Simulation summary

r²SCAN predicts that Ba2Pt2Sn (space group C2/c) has an interband imaginary permittivity ε″ at 0.5 eV of 30, an interband imaginary permittivity ε″ at 0.75 eV of 31, an interband imaginary permittivity ε″ at 1 eV of 23, an interband imaginary permittivity ε″ at 1.25 eV of 22, an interband imaginary permittivity ε″ at 1.5 eV of 20 and an interband imaginary permittivity ε″ at 2 eV of 16.
HSE predicts that Ba3 Ge1 S5 (space group Pnma, orthorhombic) has a computed energy gap of 3.17 eV. In the lab, it shows a band gap of 3.0 eV (orthorhombic, single crystal).
r²SCAN predicts that Ga2 La2 Y1 Zn2 (space group R-3m, rhombohedral) has a free-carrier plasma frequency of 2.94 eV, a Fermi velocity v_F (rms) of 3.20 ×10⁵ m/s, an interconnect figure of merit ρλ of 20.3 ×10⁻¹⁶ Ω m², a plasma frequency along the direction where it is lowest of 2.25 eV, a largest principal plasma frequency of 3.98 eV and a resistivity × MFP along the best axis of 12.5 ×10⁻¹⁶ Ω m².
r²SCAN gives Hf3RhPd2Al3 (space group P-62m) a ħω_p (intraband, unscreened) of 3.23 eV, an unscreened plasma energy (minimum over polarisation directions) of 1.73 eV, a lowest plasmon excitation energy of 16.79 eV, a total solar absorptance of an opaque surface of 46 %, a visible light transmission (VLT) through a 10 nm film of 18 % and an energy width ΔE of the hyperbolic window of 0.21 eV.
r²SCAN gives Cs3 Na1 O8 (space group I-42m, tetragonal) a hull distance of 44 meV atom⁻¹, a cohesive energy of 3.04 eV atom⁻¹ and a density ρ of 3.55 g/cc.
r²SCAN predicts that Cu2Ga2Se2TeS (space group P1) has an electron effective mass m* of 0.10 m_0.
r²SCAN predicts that bismuth vanadate (space group Pbcn, orthorhombic) has a per-axis rms displacement of Bi atoms from equilibrium at 0 K of 0.035 angstrom, a per-axis rms displacement of V atoms from equilibrium at 0 K of 0.039 angstrom and a per-axis rms displacement of O atoms from equilibrium at 0 K of 0.062 angstrom.
HSE predicts that the point defect S(i) in Cd1 S4 Zn3 (space group P-43m, cubic) (remark: further charges may be stable) has a (+2/0) thermodynamic transition level above the valence band edge of 0.65 eV and a (+2/0) thermodynamic transition level below the conduction band edge of 2.29 eV.
r²SCAN+rVV10 predicts that Hg3 Se1 Te2 (space group Imm2, orthorhombic) has a Re ε_r at 633 nm wavelength of 12 and an optical dielectric constant (imaginary part, 633 nm) of 11.
r²SCAN predicts that amorphous FeZrB (atomic ratio Fe:Zr:B = 68:6:26) (remark: a learned potential made the glass) has a density ρ of 7.15 g/cc.
full matrix elements in PBEsol, on HSE06's bands predicts that MgTe (space group F-43m) has a μ_h from full matrix elements of 38 cm² V⁻¹ s⁻¹.
r²SCAN predicts that In12 Ir6 Sr1 (space group R-3m, rhombohedral) has a computed energy gap of 0.00 eV.
r²SCAN predicts that Ca1 Co1 Ni1 (space group Imma, orthorhombic) has a Ni 3d orbital occupancy per atom of 9.0, a band center ε_3d − E_F of occupied Ni states of -1.81 eV, a Co 3d orbital occupancy per atom of 7.9 and a band center ε_3d − E_F of occupied Co states of -2.35 eV.
r²SCAN gives Mn3WO6 (space group R-3) (remark: not the ground state) a harmonic average of the effective mass of holes over crystal directions of 2.402 m_0 and a maximum site-projected spin moment of 4.492 μB. In the lab, Mn3WO6 (Ni3TeO6-type, R3) shows an ordered moment of 4.4 μB (for Mn, 5 K, neutron powder diffraction).
r²SCAN predicts that the point defect V(Cd)⁰ (site 1 of 4) in Cd2 Mg1 Te3 (space group Cm, monoclinic) (36-atom host supercell, chemical potentials taken from the elemental phases) has a formation energy of 3.11 eV.
r²SCAN+rVV10 predicts that the (0001) surface plane of yttrium oxychloride (space group R-3m, rhombohedral) (top layer Cl, then Y) has a perpendicular relaxation of the outermost chlorine atoms away from the slab's central plane of 0.01 angstrom.